Simulation summary

With r2SCAN, we obtain for Au1 Ga2 La1 Mg1 (space group No. 44) a bare intraband plasma frequency ħω_p of 4.41 eV, a minimum Drude plasma frequency over polarization directions of 4.04 eV, an energy of the lowest plasmon mode of 12.55 eV, a plasmonic FOM (−Re ε/Im ε) at 633 nm of 0.13, a solar absorptance of an opaque sample of 42 % and a luminous transmittance T<sub>lum</sub> for a 10 nm thin film of 22 %.

Calculations on amorphous Ga55In23Zn22 oxide with r2SCAN+rVV10 (remark: a learned potential made the glass) yield a κ<sub>min</sub> (Cahill-Pohl, 300 K) of 0.97 W m-1 K-1, a Cahill–Pohl κ<sub>min</sub> in the high-temperature limit of 1.1 W m-1 K-1, a longitudinal sound velocity of 5.18 km/s and a transverse sound speed c<sub>T</sub> of 2.66 km/s.

Calculations on MoTe<sub>2</sub>(001) [P2<sub>1</sub>/m] with an In(110) [I4/mmm] overlayer with r2SCAN+rVV10 yield an interfacial work of separation of 0.499 J/m^2, a minimum distance across the interface d<sub>min</sub> of 3.06 Å and a work function difference (film minus the substrate) of -0.642 eV.

With r2SCAN+rVV10, we obtain for GaSb (space group Pbam) a formation energy per atom of -0.15 eV/atom. Experimentally, GaSb (F-43m) has a formation enthalpy of -41.9 kJ/mol, or -0.217 eV per atom.